Crystal  Symmetry  Case  Functional  Remark  Result  lab value
CuGa2AsSe2  I-4m2  -  HSE06+SOC  -  σaa/τ at zero doping and T = 600 K 0.0010 ×10¹⁸ per Ω m s; σaa/τ at zero doping and T = 900 K 0.030 ×10¹⁸ per Ω m s; conductivity-to-relaxation-time ratio (undoped, c direction, 600 K) 0.00094 ×10¹⁸ per Ω m s; conductivity-to-relaxation-time ratio (undoped, c direction, 900 K) 0.027 ×10¹⁸ per Ω m s  -
CoKSe3U  Cmcm  -  r²SCAN+rVV10  -  CBM effective mass 3.80 m_e  -
C2LaRu2  Fddd  -  r2SCAN  -  per-atom electron population of the occupied La(5d) states 2.0; mean energy of the filled lanthanum 5d states measured from the Fermi level -3.23 eV; per-atom electron population of the occupied La(4f) states 0.2; mean energy of the filled lanthanum 4f states measured from the Fermi level -2.28 eV; per-atom electron population of the occupied Ru(4d) states 6.7; mean energy of the filled ruthenium 4d states measured from the Fermi level -3.57 eV  -
CuSc3  Pnma  -  r2SCAN  -  total magnetic moment per atom 0.0 μB per atom  -
Ag4Au5Ga  P-1  -  r2SCAN  -  elastic tensor component C24 -4.7 GPa; elastic tensor component C25 3.6 GPa; elastic tensor component C26 14.6 GPa; elastic tensor component C34 -7.9 GPa; elastic tensor component C35 -12.2 GPa; elastic tensor component C36 0.6 GPa  -
NdRuSi3  I4mm  -  PBEsol  -  softest optical mode frequency at q = 0 (negative if unstable) 128.7 cm⁻¹  -
Al4Hf2La  I4/mmm  -  WC  -  average volume per atom 21 Å3/atom  -
ZnTi(BO3)2  P21/c  Ti vacancy  r²SCAN with HSE06 band edges  -  zero-phonon line (ZPL) for electron capture at q = -3 2.12 eV; relaxation energy for electron capture in charge state -3 1.16 eV; average phonon energy ⟨ħω⟩ for electron trapping at a defect of charge -3 99 meV; classical activation energy for non-radiative electron capture by a centre of charge -3 0.20 eV; PL peak position for radiative electron capture by the -3 charge state 0.96 eV; emission FWHM at 300 K for electron capture in charge state -3 0.82 eV  -
CdNa2O4Sn  P2/m  -  r2SCAN  -  E_form -1.7 eV per atom  -
C6H10INO2  P-1  at 8 GPa  LDA  doubtful  CBM effective mass 2.83 m_e  -
Sc2Se3  Fddd  Al incorporated on the Sc sublattice, at (0.12, 0.12, 0.04), Wyckoff 16g, synthesis conditions most conducive to this defect  r²SCAN with HSE06 band edges  -  defect formation energy at the valence band maximum (q = 0) 0.54 eV  -
Mg4S5Zn  R3m  -  r2SCAN  -  static dielectric constant ε0 7  -
CuS4Zn3  P-43m  -  r2SCAN  -  electronic density of states near the Fermi level (within about 0.2 eV) 0.618 states/eV per atom  -
WB2 (0001)/InGaO3 (0001) interface  -  -  r²SCAN+rVV10  this method failed a lab check: work of separation  ideal work of separation 2.95 J m⁻²  -
Cs2K3TlBr6  C2/m  -  r²SCAN+rVV10  -  average volume per atom 39 Å3/atom  -
AsLiNa2S4  I-42m  -  r2SCAN  -  formation energy relative to the convex hull 23 meV/atom; cohesive energy 3.22 eV per atom; theoretical density 2.59 g/cc  -
FeOCl-type BrNTi  -  -  r²SCAN+rVV10 and r²SCAN  -  ν of the strongest IR band 407 cm⁻¹; highest infrared intensity among the vibrational modes 3469 km/mol; summed IR intensity ΣI_IR 7039 km/mol; highest longitudinal-optic (LO) polar mode frequency 735 cm⁻¹  -
C10H10ClNO3  P2_1  -  r²SCAN+rVV10 shifted to the HSE06 gap  -  refractive index in the long-wavelength limit 1.74; ε∞ 3.02; real refractive index (589 nm) 1.77; static electronic birefringence 0.237; Δn(589 nm) 0.266; Vd 27  -
NaLi2LaAs2  P-3m1  -  r2SCAN  -  centroid of the occupied As 4p PDOS (E_VBM = 0) -1.69 eV  -
HgSeSn  P3m1  CB electrons  r²SCAN+SOC  The undoped crystal's own electrons and holes change the coefficient by 10 μV/K or more up to 10²⁰ per cm³ at 300 K, up to 10²¹ at 600 K and up to 10²¹ at 900 K, and the second set's often at heavier doping and lower temperature too. Those values hang on the overlap, and on giving electrons and holes the same relaxation time. r2SCAN can close a real gap. HSE06 gives these bands no gap  Seebeck coefficient at 900 K and a carrier concentration of 1e+18 cm⁻³ -33 μV K⁻¹; Seebeck coefficient at 900 K and a carrier concentration of 1e+19 cm⁻³ -34 μV K⁻¹; Seebeck coefficient at 900 K and a carrier concentration of 1e+20 cm⁻³ -42 μV K⁻¹; Seebeck coefficient at 900 K and a carrier concentration of 1e+21 cm⁻³ -75 μV K⁻¹  -
(101) AgAlSTe surface  I2_12_12_1  terminated by Te over Al and, on the other side, terminated by Ag over S  r²SCAN+rVV10  -  mean surface energy γ 0.54 J m⁻²; mean direction-averaged surface stress (tensile positive) 0.0 N/m  -
Mg3N2  C2/m  -  HSE06  -  calculated lowest direct bandgap 1.91 eV  Mg3N2 (Ia-3): band gap 2.8 eV
HfSeTe3Zr  Cm  -  HSE06+D3(BJ)  -  calculated band gap Eg 0.0 eV  -
Y3PdZn3Si2  P-62m  -  r²SCAN+SOC  -  E_form -0.8 eV per atom  -